Computed values

With DFT (r2SCAN), we obtain for La2ScAu3Al4 (P-4m2, no. 115) a theoretical band gap with spin-orbit coupling of 0.00 eV.
Calculations on a neutral Sc_Mo center (next to 6 Mo and 2 Sc) in ScMo5 (Cmmm, no. 65) (36-atom cell) with mBEEF yield a density of states within about 0.4 eV of the Fermi level of 0.691 states/eV per atom.
Calculations on La(CN2)F (Cmcm, no. 63) with hybrid DFT (HSE06) yield an electronic permittivity of 3.83, a refractive index of 1.96, a birefringence of 0.354, a reflectance below the gap of 0.105 and an electronic polarisability of 7.70 Å³ per formula unit.
Calculations on YCuO3 (C2, no. 5) with r2SCAN+U (remark: the magnetic order is undecided) yield a net magnetic moment of 0.02 μB per atom.
With r2SCAN+rVV10, we obtain for C13H21ClO4 (P-1, no. 2) an electron mass (at 9° from b) of 4.9 m_e and an electron mass (at 16° from a) of 16 m_e.
Calculations on Ca/Gd site exchange in CaGd4O7 (P-1, no. 2) (charge: 0) with DFT (r2SCAN) yield an energy to exchange two nearby atoms of 0.05 eV.
Experimentally, unstrained HgTe (F-43m) has a band gap of 0 eV (a semimetal, at an unstated temperature). Calculations on mercury telluride (P4_2/mnm, no. 136) (+1.5% biaxial strain in the (001) plane) with DFT (LDA) yield a theoretical band gap of 0.00 eV.
With DFT (r2SCAN), we obtain for Nd3Si2S8I (C2/c, no. 15) a nearest neighbours (Si–S) of 2.11 Å, a nearest neighbours (Nd–S) of 2.90 Å and a nearest neighbours (Nd–I) of 3.26 Å.
Calculations on TaRh3Zn2 (P4/mmm, no. 123) with DFT (r2SCAN) yield a permittivity at 633 nm (ε1) of 3.1 and a permittivity at 633 nm (ε2) of 18.
With DFT (r2SCAN), we obtain for Sn3As4 (P-43m) a lattice constant a of 5.816 Å, a density of 5.537 g/cm³ and a mean distance to the nearest neighbour of 2.652 Å.
Calculations on OsB2 on 6H-SiC(000-1) with r2SCAN with HSE06 band edges (remark: this method failed its lab check) yield an electron barrier of 1.08 eV and a hole barrier of 1.83 eV.
With DFT (r2SCAN), we obtain for ZrNi2Ga2 (P4/nmm, no. 129) an electrons per atom (filled shells, Ga 4p) of 2.5 and a band centre from the Fermi level (filled shells, Ga 4p) of -3.31 eV.
With DFT (r2SCAN), we obtain for Cu2AlSe2S (Cc, no. 9) (at 300 K) (remark: metallic, and in good metals electrons carry most of the heat; the lattice part leaves out scattering by electrons, so may be too high) a lattice thermal conductivity of 8.0 W/(m K), an isotopically pure lattice thermal conductivity of 8.1 W/(m K), a lattice thermal conductivity in 100 nm grains of 3.3 W/(m K), a lattice thermal diffusivity of 4.3 mm²/s, an isochoric heat capacity of 1.89 MJ/(m³ K) and a heat capacity weighted anharmonic linewidth percent of frequency of 1.6.
Calculations on lanthanum dioxymonocyanamide (P6_3/mmc, no. 194) with r2SCAN shifted to the HSE06 gap yield an onset of direct absorption at 1 per μm of 5.26 eV, a theoretical onset above band gap of 0.22 eV, an onset of direct absorption at 10 per μm of 5.47 eV, a direct absorption at 589 nm of 0.00 per μm and an efficiency of an ideal solar cell 0.5 μm thick by direct absorption of 0.0 %.
Calculations on Mg5Te4S (P3m1, no. 156) with r2SCAN+rVV10 yield an electrons per atom (filled shells, Te 5s) of 1.9, a band centre from the valence band top (filled shells, Te 5s) of -10.23 eV, an electrons per atom (filled shells, Te 5p) of 5.4, a band centre from the valence band top (filled shells, Te 5p) of -1.72 eV, an electrons per atom (filled shells, S 3p) of 5.4 and a band centre from the valence band top (filled shells, S 3p) of -2.55 eV.
Calculations on Bi2ScO4Cl (P4/mmm, no. 123) with DFT (r2SCAN) yield an electron mass (in the ab plane) of 0.26 m_e and an electron mass (along c) of 0.39 m_e.
With r2SCAN+U+rVV10, we obtain for CuMnO2F2 (Cmmm) a formation energy of -1.73 eV per atom.
Experiment gives Ca (Fm-3m) a density of 1.54 g/cm³ (fcc, 293 K, macroscopic). Calculations on fcc calcium (Fm-3m, no. 225) with DFT (r2SCAN) yield a density of 1.54 g/cm³ and an energy above competing phases of 0 meV/atom.
With r2SCAN with HSE06 band edges, we obtain for NiGe on InP(110) (remark: this method failed a lab check: a barrier's change between two contacts on one III–V crystal; this method failed a lab check: a barrier's change between two nitrides or other such compounds on Si or Ge) an electron barrier of 0.25 eV and a hole barrier of 1.08 eV.
With r2SCAN+rVV10, we obtain for Y6GaTe3Se2 (C2/m, no. 12) an interband ε2 (0.5 eV) of 13, an interband ε2 (0.75 eV) of 5.0, an interband ε2 (1 eV) of 7.7, an interband ε2 (1.25 eV) of 8.6, an interband ε2 (1.5 eV) of 9.4 and an interband ε2 (2 eV) of 6.7.
Calculations on Ca3GaGe3 (Imm2, no. 44) with DFT (r2SCAN) yield a unscreened plasma energy of free electrons of 3.12 eV, a least unscreened plasma energy over polarisations of 1.79 eV, a lowest plasmon of 13.32 eV, a sunlight absorbed by an opaque piece of 57 %, a daylight through a 10 nm film of 36 % and a width of hyperbolic range of 0.40 eV.
Calculations on the (021) surface plane of tin monosulfide (Cmcm, no. 63) (S termination above Sn) with r2SCAN+rVV10 yield a tensile surface stress averaged over directions of 0.1 N/m.
With DFT (r2SCAN), we obtain for KRh2P2 (I4/mmm, no. 139) a plasma frequency of 3.52 eV, a rms Fermi velocity of 5.97 ×10⁵ m/s, a resistivity times mean free path of 24.2 ×10⁻¹⁶ Ω m², a lowest plasma frequency of 0.98 eV, a highest plasma frequency of 4.26 eV and a resistivity times mean free path along best axis of 16.5 ×10⁻¹⁶ Ω m².
With hybrid DFT (HSE06), we obtain for NaAg2Br3 (I4/mmm, no. 139) a theoretical band gap of 2.44 eV.
With rev-vdW-DF2, we obtain for the (10-11) surface plane of SrBi2O6 (P6_3/mcm, no. 193) (6.6 Å film) a surface electron affinity of 6.08 eV.
With r2SCAN+rVV10, we obtain for a Ca2GeO4(100)/As2Se3(010) junction a work of separation of 0.41 J/m², a shortest distance across of 2.68 Å and an interface dipole of -0.77 eV.
Calculations on a TaP(001)/LaCd(110) junction with r2SCAN+rVV10 yield a shortest distance across of 2.94 Å.
Calculations on Sc4MnZn3 (P4/mmm, no. 123) with DFT (r2SCAN) yield a unscreened plasma energy of free electrons of 3.95 eV, a least unscreened plasma energy over polarisations of 3.33 eV, a lowest plasmon of 13.40 eV, a sunlight absorbed by an opaque piece of 47 %, a daylight through a 10 nm film of 35 % and a width of hyperbolic range of 0.00 eV.
With PBE0, we obtain for LiTiPtTl (F-43m, no. 216) a theoretical band gap of 1.82 eV.
With r2SCAN+rVV10, we obtain for RbAmTe2 (R-3m) a net magnetic moment of 1.50 μB per atom.
Calculations on SrCa3S4 (P4/mmm, no. 123) (+1.5% uniaxial strain along [110]) with hybrid DFT (HSE06) yield a lowest optical phonon at the zone centre (negative if imaginary) of 74.17 cm⁻¹.
Calculations on LuAlWO6 (P312, no. 149) with DFT (PBEsol) yield a theoretical smallest direct gap of 3.049 eV.